Formula, Space group, System, Method, Volume [Å³ per atom], lab value
Sn4C2AsSe, P-6m2, -, MACE-MPA-0 (machine-learned potential), 18.4, -
AgZn5Al2 intermetallic, Pbam, -, r2SCAN, 15.2, -
Sn4AsSe6, Cc, -, r²SCAN+rVV10, 28.3, -
MgPd6Pt intermetallic, P4/mmm, -, r2SCAN, 15.1, -
RhCu2Al3, Cmmm, -, MACE-MPA-0 (machine-learned potential), 13.2, -
Mg2Sc3GaO8, R-3m, -, r2SCAN, 11.6, -
ordered In0.5Ga0.5VO3, C2/m, -, r²SCAN+U, 11.4, -
hafnium palladium nitride (Hf2PdN), Cmcm, -, MACE-MPA-0 (machine-learned potential), 14.9, -
W5Mo7, P2/m, -, r2SCAN, 15.8, -
Sc2Ti2ReAl3 intermetallic, I-4m2, -, PET-OMat-S (machine-learned potential), 17.2, -
calcium lead tin selenide (CaPb2SnSe4), P2/m, -, r²SCAN+rVV10, 27.8, -
TaRhRu2 intermetallic, I-4m2, -, MS1, 14.4, -
zirconium sulfide (Zr2S), Cmcm, -, GFN1-xTB (tight binding), 24.8, -
tantalum lead selenide (TaPbSe2), P63/mmc, -, r²SCAN+SOC, 24.6, TaPbSe2 (P-6m2): volume 23.96 Å³/atom (diffraction)
calcium tin telluride (CaSn4Te5), P4/nmm, -, r²SCAN+rVV10, 31.9, -
C5H13Cl3N2Mn, P21, -, HSE06+D3, 11.2, -
MgSc2Hf intermetallic, P4/mmm, -, r2SCAN, 23.4, -
Al3PAs2, P3m1, "ε_[1-100] = +2%, uniaxial", r²SCAN-L, 22.2, -
ScVO2Br2, Pmm2, -, r²SCAN+U+rVV10, 19.1, -
europium palladium silicide (EuPd2Si2), P4/nmm, -, r2SCAN, 17.9, -
SrCa2Tl2As4, C2/m, -, HISS, 29.8, -
ZnIn2GeAs4, I-42m, -, PBEsol, 25.3, -
Fe2Co3Pt3Ni4 intermetallic, P-1, -, MACE-MPA-0 (machine-learned potential), 12.5, -
Li3Sc2PuTe6, C2/m, -, r²SCAN+rVV10, 27.1, -